Simulation summary

According to DFT (PBE), CsCl-type CsI (Pm-3m) has a K_0 of 15 GPa. In experiments on it, the bulk modulus is 12.2 GPa.

At the DFT (PBE) level, B2 IrAl (Pm-3m) (at 10 GPa) shows a K_0 of 275 GPa.

According to Stillinger-Weber (force field), ordered Hg₀.₅Cd₀.₅S (P3m1, #156) has a K_0 of 65 GPa.

According to r²SCAN+rVV10, AuInTe₂ (Ibam, #72) has a K_0 of 23 GPa.

According to r²SCAN+U, CoPtRh₂O₆ (R3, #146) has a K_0 of 228 GPa.

At the r2SCAN meta-GGA level, La₂LuScO₆ (C2/m, #12) shows a K_0 of 155 GPa.

At the PET-OMAD-S (machine-learned potential) level, α-Li₃Sb shows a K_0 of 29 GPa.

At the DFT (PBEsol) level, ZrNb₃C₄ (Pm3̄m, #221) shows a K_0 of 298 GPa.

According to PET-MAD-S 1.6 (machine-learned potential), GaAl₂N₂As (I4̄m2, #119) has a K_0 of 139 GPa.

At the r²SCAN+rVV10 level, AgBiSe₂ (P3m1, #156) shows a K_0 of 58 GPa.

According to DFT (PBEsol), YCo2B2 (I4/mmm) has a K_0 of 153 GPa.

According to PET-OMAD-S (machine-learned potential), Ba₂AsCl (R3̄m, #166) has a K_0 of 27 GPa.

According to PBE+D3(BJ), brucite MgH₂O₂ (P3̄m1, #164) (+0.5% uniaxial strain along [11-20]) has a K_0 of 57 GPa. Experimentally, MgH2O2 (brucite (CdI2-type, trigonal), P-3m1) has a bulk modulus of 39.6 GPa (300 K, synchrotron powder X-ray diffraction under pressure).

According to PET-OMat-S (machine-learned potential), ordered W₀.₅Mo₀.₅N (P3m1, #156) has a K_0 of 277 GPa.

At the DFT (PBEsol) level, Ti₂NbRu₃ (P4/mmm, #123) shows a K_0 of 242 GPa.

At the DFT (PBEsol) level, ScInN2 (P-4m2) shows a K_0 of 141 GPa.